{"formula": "orthorhombic AsClF2", "sg": "Ama2", "xc": "r2SCAN+rVV10", "E above hull [meV/atom]": 33, "cohesive energy [eV atom⁻¹]": 3.34, "mass per unit volume [g cm⁻³]": 3.13}
{"formula": "cubic Sr-Pd-Bi compound SrPd4Bi", "sg": "F-43m", "xc": "r2SCAN", "E_form [eV atom⁻¹]": -0.39}
{"formula": "tetragonal CZTS (Cu2ZnSnS4)", "sg": "I-42m", "case": "[100] axis strained uniaxially by +2.25%", "xc": "r2SCAN", "remark": "without LO-TO splitting", "maximum zone-center phonon frequency (no LO-TO splitting) [cm^-1]": 346, "measured": "unstrained Cu2ZnSnS4 (I-4): highest zone-centre phonon = 352 cm⁻¹ (single crystal, polarised Raman scattering)"}
{"formula": "rhombohedral NaPb2ScO6 (sodium lead scandium oxide)", "sg": "R3", "xc": "r2SCAN", "V_zz(Na) [×10²¹ V/m²]": 0.79, "η_Q(Na)": 0.00, "abs(C_Q) for Na [MHz]": 1.97, "maximum sodium nuclear quadrupole resonance (NQR) frequency [MHz]": 0.987, "V_zz(Sc) [×10²¹ V/m²]": 1.95, "η_Q(Sc)": 0.00}
{"formula": "triclinic Mg-Ga-Bi compound Mg4GaBi2", "sg": "P1", "xc": "r2SCAN", "occupation n_6p per Bi atom": 4.2, "occupied Bi 6p band center relative to the Fermi level [eV]": -2.76}
{"formula": "orthorhombic Mg14NiMnO16 (magnesium nickel manganese oxide)", "sg": "Pmmm", "case": "at T = 300 K", "xc": "r2SCAN+U", "lattice thermal conductivity [W/mK]": 30, "lattice thermal conductivity κ_l in the absence of isotopic disorder [W/mK]": 31, "phonon thermal conductivity for a grain size of 100 nm [W/mK]": 13, "lattice component of thermal diffusivity [mm²/s]": 8.9, "constant-volume heat capacity [MJ/(m³ K)]": 3.31, "heat-capacity-weighted anharmonic linewidth-to-frequency ratio in percent": 0.86}
{"formula": "rhombohedral Sc8Ge3BiTe4", "sg": "R-3m", "xc": "r2SCAN", "bulk modulus [GPa]": 70}
{"formula": "monoclinic K2TlLaF8 (potassium thallium lanthanum fluoride)", "sg": "P2/m", "xc": "r2SCAN", "V_zz(K) [×10²¹ V/m²]": -2.69, "η_Q(K)": 0.06, "abs(C_Q) for K [MHz]": 3.93, "maximum potassium nuclear quadrupole resonance (NQR) frequency [MHz]": 1.96, "V_zz(Tl) [×10²¹ V/m²]": 10.2, "η_Q(Tl)": 0.09}
{"formula": "orthorhombic RbUWO6 (rubidium uranium tungsten oxide)", "sg": "Imma", "xc": "r2SCAN+U", "net magnetic moment μ [Bohr magnetons per atom]": 0.00}
{"formula": "tetragonal Hf-Cu-Au compound HfCuAu", "sg": "P4/mmm", "xc": "r2SCAN", "Weiss temperature [K]": 89}
{"formula": "monoclinic Ni3PtSi4 (nickel platinum silicide)", "sg": "P21/m", "xc": "isotropic Eliashberg theory in r2SCAN", "superconducting critical temperature T_c (isotropic Migdal–Eliashberg, r2SCAN) [K]": 0.0}
{"formula": "Cu3(SeO3)2Cl2", "sg": "C2/m", "xc": "r2SCAN+rVV10", "shear elastic modulus [GPa]": 15.6, "E [GPa]": 40.9, "Poisson's ratio": 0.31, "mass per unit volume [g cm⁻³]": 4.39, "bulk modulus (K) [GPa]": 24.0, "universal elastic anisotropy (A_U)": 57}
{"formula": "tetragonal BaMgAsF", "sg": "P4/nmm", "case": "interstitial H", "xc": "r2SCAN with HSE06 band edges", "(+1/-1) CTL above the VBM [eV]": 1.25, "(+1/-1) CTL below the CBM [eV]": 0.95}
{"formula": "glassy Hf0.1818Si0.1818N0.1818O0.4545", "case": "substitutional F impurity at the N site, site-averaged, E_F at the VBM, chemical potentials referenced to molecular F2 and N2", "xc": "HSE06", "remark": "this method failed its lab check in oxides; a learned potential made the glass; the carrier often lies away from the defect", "ΔH_f of the defect, charge state -1 [eV]": 2.89}
{"formula": "hexagonal Fe5Si (iron silicide)", "sg": "P-62m", "xc": "PBEsol+DMFT", "largest long-lived d-shell local moment in the paramagnetic state [Bohr magnetons]": 0.784, "largest instantaneous d-shell magnetic moment [Bohr magnetons]": 1.920, "quasiparticle mass renormalization": 2.043}
{"formula": "trigonal PbBiO2F", "sg": "P3m1", "xc": "r2SCAN+rVV10", "calculated minimum vertical gap between the valence and conduction bands [eV]": 2.87, "calculated energy gap including spin-orbit interaction [eV]": 2.34}